In the gas phase, Cl has a first electron affinity of 3.61 eV as a free atom. The first electron affinity of Ar is not positive, as its atom forms no stable anion. The first electron affinity of K is 0.50 eV. Ca's first electron affinity is 0.025 eV.